r²SCAN+rVV10 gives a Pm-3m MgPd (110)/Fm-3m titanium nitride (100) junction a work of separation of 1.54 J/m², a shortest distance across of 2.37 Å and a contact potential of 1.40 eV. r²SCAN gives the V_Ti⁰ defect in Fe₄TiSc (space group F-43m, cubic) (Ti-rich) a unrelaxed formation energy of 4.40 eV and a change of net moment of 1.2 μB. BLYP predicts that HfCrN (space group P4/nmm) (+2% uniaxial strain along [001]) has a volume of 12.5 Å³ per atom. r²SCAN predicts that RaLaFe2O5 (space group Pbam) has an energy of formation of -2.42 eV per atom. r²SCAN gives In₂IrBa₈ (space group C2/m, monoclinic) a nearest neighbours (Ba–Ir) of 3.06 Å and a nearest neighbours (Ba–In) of 3.62 Å. r²SCAN predicts that GaTlO₂ (space group Ima2, orthorhombic) has an electron mass (along c) of 0.50 m_e, an electron mass (along b) of 0.55 m_e and an electron mass (along a) of 0.56 m_e. r²SCAN predicts that Al₈Cu₃Y₃ (space group Immm, orthorhombic) has an interband ε2 (3 eV) of 20 and an interband ε2 (5 eV) of 7.4. PET-OMAD-S (machine-learned potential) predicts that Ca2Pt3Rh (space group R-3m) has a lowest optical phonon at the zone centre (negative if imaginary) of 68.67 cm⁻¹. HSE06+D3 predicts that ordered InTeBr₀.₅I₀.₅ (space group Cm, monoclinic) has a lowest optical phonon at the zone centre (negative if imaginary) of 21.91 cm⁻¹. MN15 predicts that a neutral Sb-on-Al antisite (site 3 of 6) in Al6AsSb5 (space group Cm) (48-atom cell) has a calculated gap between filled and empty levels of 1.662 eV. HSE predicts that ZnCoRhV (space group I-4m2, tetragonal) (at 20 GPa) (remark: without LO-TO splitting) has a top optical phonon of 295 cm⁻¹. GGA-PBEsol gives niobium arsenide (space group I4₁md, tetragonal) a volume of 17.2 Å³ per atom. In experiments on it, the volume is 17.39 Å³/atom (diffraction). r²SCAN+rVV10 predicts that Zn4MnTe5 (space group Cm) (remark: without LO-TO splitting) has a top optical phonon of 207 cm⁻¹. r²SCAN gives BiPdBa (space group Pnma, orthorhombic) an energy of formation of -0.81 eV per atom. r²SCAN+U gives Mn₂Ca₂O₇ (space group P-1, triclinic) a Curie Weiss temperature of 38 K. r²SCAN gives V₃Ti (space group Fm-3m, cubic) a unscreened plasma energy of free electrons of 4.73 eV, a lowest plasmon of 9.52 eV, a sunlight absorbed by an opaque piece of 43 %, a daylight through a 10 nm film of 25 % and a mean interband ε2 from 800 to 2500 nm of 28. GGA-PBEsol predicts that AcNaPH (space group P4/nmm, tetragonal) has an elastic Debye temperature of 264.1 K. r²SCAN gives ZrW3Fe8 (space group P3m1) a states at Fermi level with spin-orbit coupling of 0.86 per eV per atom and a cohesive energy with spin-orbit coupling of 5.34 eV/atom. r²SCAN predicts that ScTiGa2 (space group P4/mmm) has a states at the Fermi level per eV per atom of its element (Sc 3d) of 0.45, a states at the Fermi level per eV per atom of its element (Ti 3d) of 0.55, a states at the Fermi level per eV per atom of its element (Ga 4s) of 0.025 and a states at the Fermi level per eV per atom of its element (Ga 4p) of 0.16. r²SCAN+rVV10 gives Tl3Bi3PuS8 (space group R-3m) a largest spin moment within a sphere of 4.09 μB. r²SCAN + SOC gives ZnRhKH₆ (space group P312, trigonal) a valence spin splitting of 65 meV and a conduction spin splitting of 32 meV. HSE gives TiTa2NbC2 (space group Pm) a calculated band gap of 0.00 eV. r²SCAN predicts that La6Mg2CoRu (space group Fm-3m) has a field gradient Vzz (La) of 10.9 ×10²¹ V/m², a field gradient's asymmetry (La) of 0.00, a quadrupole coupling size (La) of 54.2 MHz, a highest NQR line (La) of 11.6 MHz and a field gradient Vzz (Mg) of 0.00 ×10²¹ V/m². r²SCAN gives YScAg2 (space group Fm-3m) an elastic constant (C11) of 110 GPa, an elastic constant (C12) of 63.8 GPa and an elastic constant (C44) of 29.7 GPa. HSEsol+SOC predicts that orthorhombic tungsten diphosphide (+2% biaxial strain in the (100) plane) has a density of states within about 0.2 eV of the Fermi level of 0.128 states/eV per atom, an energy relative to the unstrained cell of 16.62 meV/atom and a mean in-plane stress, positive in tension of 9.087 GPa. r²SCAN predicts that the (001) surface of Sr2CoScAsO3 (space group P4/nmm) (ending in O over Sr) has a tensile surface stress averaged over directions of 1.6 N/m. r²SCAN+rVV10 gives amorphous La–Hf–O (22.2 at.% La, 14.8 at.% Hf and 63 at.% O) (remark: a learned potential made the glass) a harmonic heat capacity (100 K) of 0.147 J/(g K), a harmonic heat capacity (150 K) of 0.208 J/(g K), a harmonic heat capacity (200 K) of 0.252 J/(g K), a harmonic heat capacity (250 K) of 0.282 J/(g K), a harmonic heat capacity (300 K) of 0.302 J/(g K) and a harmonic heat capacity (400 K) of 0.328 J/(g K). GGA-PBEsol gives the Sb_Se defect in a sheet of ordered GaSe₀.₅S₀.₅ (1 in 8) an ionization potential of 5.66 eV. r²SCAN gives Sn₂La₄C (space group I4/mmm, tetragonal) a resistivity times mean free path along worst axis of 212 ×10⁻¹⁶ Ω m². r²SCAN predicts that a substitutionally disordered alloy of (TaₓRu₁₋ₓ)₂O₅ (x = 0.75) (space group C2/c, monoclinic) has a mean sizes of spin moments in atomic spheres (Ru) of 1.23 μB. r²SCAN gives WAgSbO₆ (space group P-31c, trigonal) a shear modulus of 24.9 GPa, a Young's modulus of 67.7 GPa, a Poisson ratio of 0.36, a density of 6.97 g/cm³, a hydrostatic bulk modulus of 57.3 GPa and a universal anisotropy index of 4.2. r²SCAN predicts that YSc2Fe (space group P4/mmm) has a resistivity times mean free path along worst axis of 20.8 ×10⁻¹⁶ Ω m² and a spin polarisation of current of 26 %.